{"formula": "Cd4SeTe3", "sg": "I-42m", "xc": "PBE+D3", "hole effective mass (harmonic mean over directions) [mₑ]": 0.141}
{"formula": "hexagonal TeZn", "sg": "P6₄22", "xc": "DFT-PBE", "calculated Eg^dir [eV]": 0.28, "observed": "TeZn (F-43m): band gap 2.26 eV (bulk)"}
{"formula": "Pt", "sg": "Fm-3m", "case": "at 10 GPa", "xc": "WC", "V/N [Å3/atom]": 14.6, "observed": "Pt (Fm-3m) at ambient pressure: volume 15.08 Å³/atom (diffraction)"}
{"formula": "hexagonal IrLu₂Os₃", "sg": "P6₃/mmc", "xc": "DFT (r2SCAN)", "bulk modulus K [GPa]": 235}
{"formula": "orthorhombic GaLi₃O₅Si", "sg": "Pna2₁", "xc": "a switching path (energies and Berry phases in r2SCAN)", "ideal polarisation reversal field [MV/cm]": 40.3}
{"formula": "hexagonal INi₄Th₃", "sg": "P-6m2", "xc": "r2SCAN+rVV10", "V/N [Å3/atom]": 22.6}
{"formula": "bcc Nb", "case": "under an applied pressure of 6 GPa", "xc": "DFT-PBEsol", "V/N [Å3/atom]": 17.0, "observed": "Nb (Im-3m) at ambient pressure: volume 18.56 Å³/atom (diffraction)"}
{"formula": "monoclinic CsPdPtSe₃", "sg": "C2/m", "xc": "DFT (r2SCAN)", "clamped-ion dielectric permittivity ε(∞)": 8.66}